DFT results

Compound	Symmetry	measured	Functional	Result
GaMoHf	I4mm, No. 107	-	rSCAN	volume 17.2 Å³/atom
TiBe12	I4/mmm	shear modulus = 128 GPa (D2b), Young's modulus = 294.9 GPa (polycrystal, nanoindentation), Poisson's ratio = 0.099 (D2b)	DFT (LDA)	isotropic shear modulus 146 GPa; isotropic Young's modulus 322 GPa; isotropic Poisson's ratio 0.107; elastic constant C11 383 GPa; elastic constant C12 0.2 GPa; elastic constant C13 36.8 GPa
Ga3Au2Pd	Pmc21, No. 26	-	DFT-r2SCAN	field gradient Vzz (Pd) -3.15 ×10²¹ V/m²; field gradient's asymmetry (Pd) 0.45; quadrupole coupling size (Pd) 50.2 MHz; highest NQR line (Pd) 14.5 MHz
Mg2CdY3Au2Ag	Amm2	-	rMS-RPBEl	density of states within about 0.4 eV of the Fermi level 0.710 states/eV per atom; energy of mixing from Mg3Y3Au2Ag and Cd3Y3Au2Ag in the P-62m structure -11.05 meV/atom